Calculated properties

4H-Ag (P63/mmc); DFT-r2SCAN (remark: metallic, and in good metals electrons carry most of the heat); electronic thermal conductivity κ_e at 300 K estimated using the Wiedemann-Franz law: 380 W m⁻¹ K⁻¹; B/G ratio: 3.83; v_l: 3.67 km/s; transverse wave speed c_T: 1.61 km/s; Debye-averaged speed of sound: 1.82 km/s; T_Debye: 210 K; minimum lattice contribution to the thermal conductivity: 0.57 W m⁻¹ K⁻¹ [experimental value: Ag (Fm-3m): longitudinal speed of sound = 3.65 km/s (isotropic), transverse speed of sound = 1.66 km/s (polycrystal), mean speed of sound = 1.817 km/s (Debye average of CRC Handbook measured speeds); Ag (phase not stated): Debye temperature = 220 K (100 to 300 K, calorimetric, chosen to fit specific heat at 100-300 K)]
LaBC (P2₁2₁2₁, #19); DFT-r2SCAN; shortest B–C bond length: 1.46 angstrom; shortest La–C bond length: 2.61 angstrom